## monoclinic KMoP₂Se₇ (C2)
r²SCAN results
largest atomic moment: 2.02 μB
magnetisation: 0.00 T
lead of parallel spins over the best other order: -26 meV per magnetic atom

## trigonal Gd₂SnS₂I₄ (P3̄m1), element: I
r²SCAN+rVV10 results
field gradient Vzz at I: -2.00 10²¹ V/m²
asymmetry η of the gradient at I: 0.00
quadrupole coupling of ¹²⁷I: 33.30 MHz
frequency of ¹²⁷I's highest NQR line: 10.00 MHz

## monoclinic TlAlS₂ (C2/c)
GGA-PBE results
magnetic moment: 0.00 μB/atom

## YPd2As2 (I4/mmm)
r²SCAN results
formation energy: -0.84 eV/atom

## rhombohedral Li₃MoF₆ (R3)
r²SCAN+U results
volume: 10.5 Å³/atom

## monoclinic Dy₆O₈(O₂) (C2/m)
HSE results
remark: 4f levels left out
computed least direct gap: 5.66 eV

## α′-Ag₃In (Pm3̄m), biaxially strained by -1.5% in the (001) plane
MACE-MPA-0 (machine-learned potential) results
lowest optical phonon at the zone centre (negative if imaginary): 79.49 cm⁻¹

## tetragonal calcium disilicide (CaSi₂) (I4/mmm)
WC results
density of states within about 0.2 eV of the Fermi level: 0.405 states/eV per atom
mean Fermi velocity: 6.748 10⁵ m/s

## rosiaite-type strontium metaantimonate
HSE results
computed band gap: 4.88 eV
experiment: band gap 5.0 eV (powder, optical)

## NaCl-type barium selenide, -1.5% uniaxial strain parallel to [110]
PBEsol+SOC results
hole mass (harmonic mean over directions): 0.445 m_e

## CdIn2Se4 (P-42m), +6.75% shear strain between [110] and [001]
GGA-PBEsol results
remark: doubtful
static dielectric constant: 12.0

## layered LCO (R3̄m)
PET-OMAD, quasi-harmonic to first order (on a structure that the potential relaxed and DFT didn't) results
mean linear thermal expansion at 300 K by a learned potential: 14.0 10⁻⁶/K
thermal expansion along a at 300 K by a learned potential: 10.2 10⁻⁶/K
thermal expansion along b at 300 K by a learned potential: 10.2 10⁻⁶/K
thermal expansion along c at 300 K by a learned potential: 21.5 10⁻⁶/K
experiment: linear thermal expansion coefficient 13 10⁻⁶/K (polycrystal, 95% dense, 323 to 673 K, dilatometry)

## rhombohedral TbAlCH (R3̄m)
r²SCAN results
density: 6.70 g/cm³
states at Fermi level: 0.136 per eV per atom

## tetragonal K₂NbSbO₆ (I4/mmm)
HSE results
volume: 12.5 Å³/atom

## RhTeCl (Pmmn)
vdW-DF-cx results
barrier to sliding: 6.94 meV/Å²
barrier to sliding, at the harder gap if there are two: 6.94 meV/Å²

## Li4Br3Cl (I-42m)
HSE results
computed band gap: 6.39 eV